| Crystal | Symmetry | Case | experimental value | Theory | Remark | Result |
|---|---|---|---|---|---|---|
| AlVO₄ | C222₁ | element: V | - | harmonic phonons in HSE06 (as a correction to r2SCAN's) | - | upper edge divided by lower edge of the lowest-frequency gap in the HSE06 phonon spectrum (set to 1 without a gap) 1.08; HSE06 zero-point energy 84.0 meV per atom; HSE06 vibrational entropy S_vib at 298 K 118.8 J/(mol K); HSE06 harmonic constant-volume heat capacity CV at 298 K 102.0 J/(mol K); vanadium phonon band centre (HSE06 hybrid functional) 455 cm^-1; average force constant of vanadium (HSE06) 913 N/m |
| CsCl-type BaSe | - | - | BaSe (Fm-3m): standard entropy = 89.6 J/(mol K) (298 K) | r2SCAN+rVV10, harmonic | - | r2SCAN ratio of the top to the bottom of the first phonon gap (1 if gapless) 1; ZPVE (r²SCAN) 16.9 meV per atom; lattice vibrational entropy (r2SCAN, T = 298 K) 95.6 J/(mol K) |
| Ca₂Ag₅Ga₅ | Pmmm | - | - | r2SCAN meta-GGA | - | distance to the convex hull 62 meV per atom; atomisation energy per atom 2.99 eV per atom; electronic density of states at the Fermi level N(EF) 0.31 per eV per atom; bare linear specific-heat coefficient γb 8.9 mJ/(mol K²); volumetric mass density 6.94 g/cc |
| LaPt₂Ag₂ | I4/mmm | - | - | r2SCAN meta-GGA | - | distance to the convex hull 84 meV per atom; atomisation energy per atom 4.82 eV per atom; electronic density of states at the Fermi level N(EF) 0.43 per eV per atom; bare linear specific-heat coefficient γb 5.10 mJ/(mol K²); volumetric mass density 11.86 g/cc; DFT+SOC formation energy -0.582 eV per atom |
| BiVSe₄ | C2/m | - | - | PBEsol+DMFT | - | Sommerfeld coefficient γ 10.470 mJ/(mol K²) |
| La₂MgGa₃Al₄ | P4̄m2 | - | - | r2SCAN meta-GGA | - | distance to the convex hull 47 meV per atom; atomisation energy per atom 3.71 eV per atom; electronic density of states at the Fermi level N(EF) 0.58 per eV per atom; bare linear specific-heat coefficient γb 13.7 mJ/(mol K²); volumetric mass density 4.87 g/cc |
| Cs₆CaS₄ | P6₃mc | - | - | r2SCAN+rVV10 | - | S_vib(50 K) 124 J/(mol K); S_vib(100 K) 256 J/(mol K); S_vib(200 K) 424 J/(mol K); S_vib(298 K) 528 J/(mol K); S_vib(600 K) 717 J/(mol K); S_vib(1000 K) 856 J/(mol K) |
| amorphous C61H26Si13 at 2.072 g/cm³ | - | - | - | r2SCAN+rVV10 | a learned potential made the glass | vibrational entropy at 300 K 0.864 k_B per atom; zero-point energy 183 meV per atom |
| Cu2CdSiTeS3 | Cm | - | - | r2SCAN meta-GGA | - | S_vib(50 K) 38.4 J/(mol K); S_vib(100 K) 99.2 J/(mol K); S_vib(200 K) 196.0 J/(mol K); S_vib(298 K) 265.6 J/(mol K); S_vib(600 K) 397.6 J/(mol K); S_vib(1000 K) 497.6 J/(mol K) |
| ZrGeSb | P4/nmm | - | - | r2SCAN meta-GGA | - | heat capacity Cv at 50 K 22.2 J/(mol K); heat capacity Cv at 100 K 51.0 J/(mol K); heat capacity Cv at 200 K 67.5 J/(mol K); heat capacity Cv at 298 K 71.4 J/(mol K); heat capacity Cv at 600 K 74.1 J/(mol K); heat capacity Cv at 1000 K 74.4 J/(mol K) |
| KAuAmSe₃ | Cmcm | - | - | r2SCAN+rVV10 | - | distance to the convex hull 54 meV per atom; atomisation energy per atom 3.74 eV per atom; electronic density of states at the Fermi level N(EF) 0.36 per eV per atom; bare linear specific-heat coefficient γb 5.10 mJ/(mol K²); volumetric mass density 7.41 g/cc; DFT+SOC formation energy -1.193 eV per atom |
| K₂ScPaTe₄ | P2/m | - | - | r2SCAN+rVV10 | - | distance to the convex hull 23 meV per atom; atomisation energy per atom 4.17 eV per atom; electronic density of states at the Fermi level N(EF) 0.32 per eV per atom; bare linear specific-heat coefficient γb 6.00 mJ/(mol K²); volumetric mass density 5.31 g/cc; DFT+SOC formation energy -1.293 eV per atom |
| Ti3GaC | Pmmn | - | - | r2SCAN meta-GGA | - | distance to the convex hull 89 meV per atom; atomisation energy per atom 5.57 eV per atom; electronic density of states at the Fermi level N(EF) 0.48 per eV per atom; bare linear specific-heat coefficient γb 5.65 mJ/(mol K²); volumetric mass density 5.32 g/cc |
| Ba4Fe2WMoO12 | C2 | - | - | r2SCAN+U | - | S_vib(50 K) 38 J/(mol K); S_vib(100 K) 136 J/(mol K); S_vib(200 K) 326 J/(mol K); S_vib(298 K) 476 J/(mol K); S_vib(600 K) 786 J/(mol K); S_vib(1000 K) 1032 J/(mol K) |
| Ba2Bi3 | P4/mbm | - | - | r2SCAN+rVV10 | - | distance to the convex hull 57 meV per atom; atomisation energy per atom 3.31 eV per atom; electronic density of states at the Fermi level N(EF) 0.59 per eV per atom; bare linear specific-heat coefficient γb 6.95 mJ/(mol K²); volumetric mass density 7.80 g/cc; DFT+SOC formation energy -0.888 eV per atom |
| Sm₃Rh₃Al | Cmcm | - | - | a learned potential, harmonic, at constant volume, without any electrons' part, on a structure that the potential relaxed and DFT didn't | - | harmonic heat capacity at 298 K by a learned potential 168.0 J/(mol K) |
| SrCaCuGa | Amm2 | - | - | r2SCAN meta-GGA | - | distance to the convex hull 47 meV per atom; atomisation energy per atom 2.92 eV per atom; electronic density of states at the Fermi level N(EF) 0.70 per eV per atom; bare linear specific-heat coefficient γb 6.60 mJ/(mol K²); volumetric mass density 3.94 g/cc |
| Ru₂MoGa | P4/mmm | - | - | r2SCAN meta-GGA | - | distance to the convex hull 30 meV per atom; atomisation energy per atom 5.47 eV per atom; electronic density of states at the Fermi level N(EF) 0.57 per eV per atom; bare linear specific-heat coefficient γb 5.36 mJ/(mol K²); volumetric mass density 10.9 g/cc |
| CaMg₂Zn₆ | Immm | - | - | r2SCAN meta-GGA | - | distance to the convex hull 106 meV per atom; atomisation energy per atom 1.72 eV per atom; electronic density of states at the Fermi level N(EF) 0.33 per eV per atom; bare linear specific-heat coefficient γb 6.93 mJ/(mol K²); volumetric mass density 4.84 g/cc |
| SmBi₂O₄Br | P4/mmm | - | - | r2SCAN meta-GGA | - | S_vib(50 K) 29.6 J/(mol K); S_vib(100 K) 81.6 J/(mol K); S_vib(200 K) 167.2 J/(mol K); S_vib(298 K) 231.2 J/(mol K); S_vib(600 K) 359.2 J/(mol K); S_vib(1000 K) 459.2 J/(mol K) |
| TaMoCoPt | P-1 | - | - | PBEsol+DMFT | - | Sommerfeld coefficient γ 6.692 mJ/(mol K²) |
| Ta₃WRu₂ | Imma | - | - | r2SCAN meta-GGA | - | distance to the convex hull 9 meV per atom; atomisation energy per atom 7.76 eV per atom; electronic density of states at the Fermi level N(EF) 0.55 per eV per atom; bare linear specific-heat coefficient γb 7.80 mJ/(mol K²); volumetric mass density 16.03 g/cc; DFT+SOC formation energy -0.356 eV per atom |
| Ru₅Al₃ | P6̄m2 | - | - | PBEsol+DMFT | - | Sommerfeld coefficient γ 14.720 mJ/(mol K²) |
| PdTe2 | Pa-3 | - | PdTe2 (hexagonal, P-3m1): standard entropy = 126.6 J/(mol K) (298 K); PdTe2 (merenskyite, P-3m1): heat capacity = 76.6 J/(mol K) (298.15 K) | r2SCAN meta-GGA | - | lowest zone-centre optic mode frequency (negative when imaginary) 59.32 cm^-1; Cp(300 K) 74.58 J/(mol K); standard entropy at 298.15 K 137.58 J/(mol K) |
| monoclinic Dy₂O₃ | C2/m | - | Dy2O3 (Ia-3): volume = 15.01 Å³/atom (diffraction), heat capacity = 116.3 J/(mol K) (298 K); Dy2O3 (Mn2O3 type, Ia-3): bulk modulus = 150.62 GPa (polycrystal, 298 K, adiabatic, resonance); Dy2O3 (bcc, Ia-3): density = 8.15 g/cm³ | r2SCAN meta-GGA | - | average atomic volume at 300 K 13.82 Å^3/atom; mass density at 300 K 8.96 g/cc; static bulk modulus 158 GPa; B(0 K) 154 GPa; B(300 K) 152 GPa; isobaric heat capacity at 300 K 103.5 J/(mol K) |
| TaAl | P6̄m2 | - | - | PET-OMAD-S (machine-learned potential) | - | standard entropy at 298.15 K 60.26 J/(mol K) |
| Ti4Pt4Si3Ge | P-43m | - | - | r2SCAN meta-GGA | - | orientation-averaged linear thermal expansion coefficient αL(300 K) 6.436 10⁻⁶/K; overall Grueneisen parameter (T = 300 K) 1.568; Cp(300 K) 271.2 J/(mol K); standard entropy at 298.15 K 324.0 J/(mol K) |
| TiMo₄ | I4/m | - | - | PBEsol+DMFT | - | Sommerfeld coefficient γ 7.815 mJ/(mol K²) |
| MgNi₁₀P₃ | Fm3̄m | - | - | r2SCAN meta-GGA | - | distance to the convex hull 39 meV per atom; atomisation energy per atom 4.59 eV per atom; electronic density of states at the Fermi level N(EF) 0.52 per eV per atom; bare linear specific-heat coefficient γb 17.2 mJ/(mol K²); volumetric mass density 7.11 g/cc |
| Ti4MnSb2 | I4/mcm | - | - | r2SCAN+DMFT at 600 K with a fixed double counting | - | magnetic-ion character at the poorer band edge in DMFT, set to 0 if gapless or if a wide band determines the gap 0.00 %; electronic heat capacity coefficient by DMFT 24.22 mJ/(mol K²) |
| WNi₄ | I4/mmm | keeping the WRh₄ lattice | - | PBEsol+DMFT | - | Sommerfeld coefficient γ 41.770 mJ/(mol K²) |
| V₇Mo₃Cr₂ | I4/mmm | - | - | r2SCAN meta-GGA | - | distance to the convex hull 45 meV per atom; atomisation energy per atom 4.75 eV per atom; electronic density of states at the Fermi level N(EF) 0.97 per eV per atom; bare linear specific-heat coefficient γb 27.6 mJ/(mol K²); volumetric mass density 7.60 g/cc |